crystal & space group & system & functional & remark & result & experiment \\
\hline
Si$_2$N$_2$O(110) on top of Ca$_2$ZnN$_2$(001) & - & - & r2SCAN+rVV10 with HSE06 band edges & - & barrier height for holes going from the film to the substrate -1.52 eV; barrier height for electrons going from the substrate to the film 3.53 eV & - \\
monoclinic IrInO$_4$ & P2/c, No. 13 & at 300 K & r2SCAN meta-GGA & - & upper cut-off frequency enclosing 50% of the integrated spectral thermal conductivity κ(ω) 66 cm⁻¹; upper cut-off frequency enclosing 90% of the integrated spectral thermal conductivity κ(ω) 151 cm⁻¹ & - \\
tetragonal SrPbBa$_2$O$_4$ & P4/mmm, No. 123 & - & GGA-PBEsol & - & directionally averaged hole effective mass (harmonic mean) 0.201 m_e; isotropic shear modulus μ (Hill approximation) 42.59 GPa; isotropic Young's modulus in the Voigt–Reuss–Hill (VRH) scheme 109.7 GPa; Γ-point frequency of the computational cell's topmost phonon branch 272.9 cm⁻¹; Poisson's ratio from the Hill-averaged bulk and shear moduli 0.288; polycrystalline longitudinal sound velocity 4.535 km/s & - \\
hexagonal actinium trichloride & P6$_3$/m, No. 176 & substitutional Zr on the Ac site (Zr$_\text{Ac}$) & HSE06 hybrid DFT & - & E(+/0) - E$_{VBM}$ 3.34 eV; E$_{CBM}$ - E(+/0) 3.03 eV; E(0/−) - E$_{VBM}$ 4.99 eV; E$_{CBM}$ - E(0/−) 1.38 eV; E(−/2−) - E$_{VBM}$ 6.07 eV; E$_{CBM}$ - E(−/2−) 0.30 eV & - \\
triclinic C$_{26}$H$_{24}$Cl$_2$FeN$_8$O$_{10}$S$_2$ & P$\bar{1}$, No. 2 & - & r2SCAN+rVV10 & - & average Bader charge of Fe 1.33 e; average Bader charge of C 0.26 e; average Bader charge of O -1.07 e; average Bader charge of N -1.01 e; average Bader charge of H 0.14 e; average Bader charge of S 0.42 e & - \\
AlGaSnBi2 & P4/mmm & 2 + 2 superlattice & PET-OMAD-S (machine-learned potential) & - & formation energy 0.13 eV/atom & - \\
monoclinic Co$_2$Ir & C2/m, No. 12 & (100) surface plane, 8.9 Å film & r2SCAN meta-GGA & - & density of states N(E) averaged over approximately E$_F$ ± 0.2 eV 0.907 states/eV per atom; spin polarization around the Fermi energy -43.66 %; maximum site-projected spin moment 2.099 μ_B & - \\
BaCuB2O5 & C2 & - & r2SCAN meta-GGA & - & bulk modulus 62 GPa & - \\
AgFeY$_3$ & - & (010) surface slab, about 8 Å thick (on the ordered crystal's own axes), with Zn for the outermost Ag & GGA-PBEsol & - & average nearest-neighbor distance ⟨d$_{NN}$⟩ 2.592 angstrom; out-of-plane distance between the outermost atoms 5.821 angstrom; nearest-neighbour separation between a substitutional atom and the host film 2.903 angstrom & - \\
MgGeP$_2$(110) on top of CuGaSe$_2$(110) & - & - & r2SCAN+rVV10 with dielectric-dependent hybrid r2SCAN band edges & not checked against measurements & barrier height for holes going from the film to the substrate -0.52 eV; barrier height for electrons going from the substrate to the film 0.43 eV & - \\
orthorhombic ZnEuCsO$_3$ & Cmcm, No. 63 & - & r2SCAN meta-GGA & - & cesium electric field gradient (V$_{zz}$) 7.60 ×10²¹ V/m²; electric field gradient asymmetry η at the cesium nucleus 0.65; absolute value of eQV_zz/h at the cesium nucleus 0.630 MHz; highest nuclear quadrupole resonance frequency of cesium 0.129 MHz; zinc electric field gradient (V$_{zz}$) -8.31 ×10²¹ V/m²; electric field gradient asymmetry η at the zinc nucleus 0.64 & - \\
monoclinic Tm$_2$SmNa$_3$Se$_6$ & C2/m, No. 12 & - & r2SCAN+rVV10 & 4f levels left out & ΔE$_{hull}$ 3 meV/atom; ρ$_{calc}$ 5.72 g cm⁻³ & - \\
monoclinic Sc$_2$TbRb$_3$Se$_6$ & C2/m, No. 12 & - & r2SCAN+rVV10 & - & scandium electric field gradient (V$_{zz}$) 0.24 ×10²¹ V/m²; electric field gradient asymmetry η at the scandium nucleus 0.26; absolute value of eQV_zz/h at the scandium nucleus 1.28 MHz; highest nuclear quadrupole resonance frequency of scandium 0.273 MHz & - \\
hexagonal GaHfPt$_2$ & P6$_3$/mmc, No. 194 & - & r2SCAN meta-GGA & - & shear modulus G 73.7 GPa; E 197 GPa; Poisson ratio 0.34; ρ$_{calc}$ 15.6 g cm⁻³; inverse volume compressibility 201 GPa; universal elastic anisotropy index 0.19 & - \\
Ti5Co6Cu & Immm & - & r2SCAN meta-GGA & - & formation energy -0.32 eV/atom & - \\
monoclinic Al$_4$BaO$_7$ & C2/c, No. 15 & - & r2SCAN meta-GGA & - & mean force-constant self-term for Ba 103 N/m; mean force-constant self-term for Al 461 N/m; mean force-constant self-term for O 290 N/m & - \\
Mn3Sn2S2 & R-3m & - & r2SCAN meta-GGA & - & bandgap calculated with spin–orbit coupling (SOC) 0.00 eV & - \\
hexagonal Mg$_6$La$_2$Si$_3$ & P$\bar{6}$2m, No. 189 & - & r2SCAN meta-GGA & - & wavelength of the reflectance dip 480 nm; dip reflectivity R$_{dip}$ 52 % & - \\
Ti4CN3 & P-3m1 & - & HSE06 hybrid DFT & - & density of states N(E) averaged over approximately E$_F$ ± 0.2 eV 0.253 states/eV per atom & - \\
tetragonal indium monotelluride & I4/mcm, No. 140 & (101) surface plane, 8.1 Å film & HSE06 hybrid DFT & - & calculated smallest direct gap 0.979 eV & bulk InTe (tetragonal TlSe-type, I4/mcm): band gap = 0.4 eV (77 K, scanning tunnelling spectroscopy) \\
monoclinic ordered Na$_{1.5}$Li$_{0.5}$NpN$_3$ & C2/m, No. 12 & - & r2SCAN meta-GGA & - & hole mass 8° off the bc-plane normal 1.4 m_e; m$_h$* (∥ b) 2.1 m_e; m* of holes at 8° from the c-axis 4.3 m_e & - \\
orthorhombic Zn$_3$AuLa$_2$ & Pmm2, No. 25 & - & r2SCAN meta-GGA & - & cell volume per atom 23.1 Å3/atom & - \\
Cd3ZnSe3Te & Cm & -1.5% uniaxial strain along [100] & MACE-MPA-0 (machine-learned potential) & - & lowest optical phonon frequency at Γ (imaginary shown as negative) 32.42 cm⁻¹ & - \\
monoclinic C$_9$H$_{16}$N$_3$O$_2$P & P2$_1$, No. 4 & - & r2SCAN+rVV10 & - & cell volume per atom 8.2 Å3/atom & - \\